Computed values

Task: estimate the PBEsol result for antifluorite magnesium plumbide.
Answer: atomic volume 26.6 Å³ per atom
As measured, it has a volume of 26.38 Å³/atom (293 K, diffraction).

Q: What does PET-OMat-S (machine-learned potential) give for Zr2NbCo2 [Immm]?
A: The E_form is -0.25 eV atom⁻¹.

Q: What does r2SCAN give for Zr4MoIr3 [I4/mmm]?
A: The electronic density of states near the Fermi level (within about 0.2 eV) is 0.406 states/eV per atom.

Task: estimate the HISS result for VW [P21/m].
Answer: calculated bandgap energy 0.00 eV